GGA-PBEsol run on orthorhombic Mo2TiSi3 (Amm2, orthorhombic), +1.5% [010] uniaxial strain finished: minimum optical phonon frequency ω_min at the Γ point (imaginary modes negative) = 99.48 cm⁻¹
r2SCAN+rVV10 run on triclinic C16H10F2O3 (P-1, triclinic) finished: energy above the convex hull = 305 meV/atom, atomisation energy per atom = 5.32 eV atom⁻¹, volumetric mass density = 1.67 g/cm^3
r²SCAN run on D019 WCo3 (P63/mmc), at 300 K (remark: metallic, and in good metals electrons carry most of the heat; the lattice part leaves out scattering by electrons, so may be too high) finished: lattice thermal conductivity = 19 W/mK, phonon thermal conductivity of the isotopically pure crystal = 19 W/mK, lattice contribution to the thermal conductivity with 100 nm grains = 13 W/mK, lattice component of thermal diffusivity = 5.7 mm²/s, isochoric heat capacity Cv = 3.30 MJ/(m³ K), C_v-weighted anharmonic phonon linewidth as % of frequency = 0.40
r2SCAN+rVV10 run on triclinic C10H10O4S2 (P-1, triclinic) finished: electron effective mass at 7° from the b axis = 1.2 m₀, effective mass m_n* for electrons 11° away from the c axis = 2.2 m₀, effective electron mass at 11° to the a* axis = 6.1 m₀
G0W0@r2SCAN run on spinel MnFe2O4 (Fd-3m), start: r²SCAN finished: r2SCAN+G0W0 band gap = 1.29 eV, spin-conserving E_g^dir (G0W0/r²SCAN) = 1.29 eV, CBM spin splitting (G0W0, r²SCAN starting point) = 2.10 eV, exchange splitting of the valence band maximum from G₀W₀ on top of r²SCAN = 0.57 eV [lab value: MnFe2O4 (Fd-3m): band gap 1.5 eV (nanostructure, 6 nm, diffuse reflectance)]
WC run on orthorhombic FeNi4 (Immm, orthorhombic) finished: net spin moment = 1.05 μ_B/atom [lab value: Fe0.2Ni0.8 (alloy, Fm-3m): saturation moment per atom 1.03 μB (magnetisation)]
HSE run on Ag3Pd3RhO8 (P-1) finished: theoretical bandgap = 0.94 eV
r²SCAN run on rhombohedral HfNi4Al3 (R-3m, rhombohedral) finished: D(E_F) = 0.53 per eV per atom
r2SCAN+rVV10 run on PdSO3 (P21/m) finished: elastic stiffness C46 = -5.3 GPa
GGA-PBEsol run on orthorhombic BaYAgTe3 (Cmcm, orthorhombic) finished: Hill shear modulus = 19.77 GPa, Hill-averaged Young's modulus = 50.88 GPa, ν (Hill average) = 0.287, polycrystalline longitudinal sound velocity = 3.210 km s⁻¹, shear sound speed (polycrystalline) = 1.756 km s⁻¹
r²SCAN run on Y7Mg2Co2 (Imm2) finished: E_f = -0.01 eV atom⁻¹
r²SCAN run on orthorhombic Mg3Rh5 (Cmmm, orthorhombic) finished: normalized volume derivative of the magnetic moment, (V/M)(dM/dV) = 9.02, bulk modulus = 152 GPa
r²SCAN run on orthorhombic IrPSe (Pca2_1, orthorhombic) finished: √⟨u_a²⟩ of Ir at 298 K = 0.047 angstrom, rms displacement u_rms of Ir along [010] at T = 298 K = 0.048 angstrom, u_rms,∥c(Ir, 298 K) = 0.047 angstrom, √⟨u_a²⟩ of P at 298 K = 0.055 angstrom, rms displacement u_rms of P along [010] at T = 298 K = 0.055 angstrom, u_rms,∥c(P, 298 K) = 0.055 angstrom
r²SCAN run on tetragonal Rh2NiAl (P4/mmm, tetragonal) finished: Al-site V_zz = 0.23 ×10²¹ V/m², η of the EFG at Al = 0.00, magnitude of the Al quadrupole coupling constant = 0.822 MHz, position of the highest-frequency peak in the aluminum NQR spectrum = 0.247 MHz
r²SCAN run on tetragonal La2Cu4Ga3Ge (P-4m2, tetragonal) finished: elastic stiffness C11 = 164 GPa, elastic stiffness C12 = 41.1 GPa, elastic stiffness C13 = 76.9 GPa, elastic stiffness C33 = 131 GPa, elastic stiffness C44 = 46.5 GPa, elastic stiffness C66 = 34.9 GPa
r2SCAN+rVV10 run on monoclinic Rb2Sc2USe6 (C2/m, monoclinic) finished: energy above the convex hull = 0.0 meV/atom, atomisation energy per atom = 4.72 eV atom⁻¹, volumetric mass density = 4.82 g/cm^3